Simulation summary

half-Heusler titanium nickel tin (TiNiSn) by DFT-PBEsol => wavenumber of the lowest-lying optical phonon at the Brillouin zone centre (negative if imaginary) 225.7 cm-1, direction-averaged CLTE at 300 K 8.448 ppm/°C, Grüneisen parameter at 300 K 1.548, isobaric heat capacity C_p at T = 300 K 69.81 J/(mol K), S_298.15 86.40 J/(mol K) [measured: linear thermal expansion coefficient 10.3 10⁻⁶/K (cubic half-Heusler, 295 K, temperature-dependent powder X-ray diffraction)]
ordered Ga0.5Al0.5As [P3m1] by PET-OMAD-S (machine-learned potential) => wavenumber of the lowest-lying optical phonon at the Brillouin zone centre (negative if imaginary) 56.34 cm-1, direction-averaged CLTE at 300 K 2.571 ppm/°C, linear thermal expansion coefficient perpendicular to the c axis at 300 K 3.515 ppm/°C, CTE ∥ c at 300 K 0.684 ppm/°C, Grüneisen parameter at 300 K 0.313, isobaric heat capacity C_p at T = 300 K 45.56 J/(mol K)
Al2SiSe [I-42d] by DFT-PBEsol => wavenumber of the lowest-lying optical phonon at the Brillouin zone centre (negative if imaginary) 87.57 cm-1, direction-averaged CLTE at 300 K 3.617 ppm/°C, Grüneisen parameter at 300 K 0.441, isobaric heat capacity C_p at T = 300 K 87.40 J/(mol K), S_298.15 110.00 J/(mol K)
SnPbSi2O8 [Cmmm] by DFT-r2SCAN => wavenumber of the lowest-lying optical phonon at the Brillouin zone centre (negative if imaginary) 89.70 cm-1, direction-averaged CLTE at 300 K 5.017 ppm/°C, Grüneisen parameter at 300 K 1.276, isobaric heat capacity C_p at T = 300 K 208.6 J/(mol K), S_298.15 180.2 J/(mol K)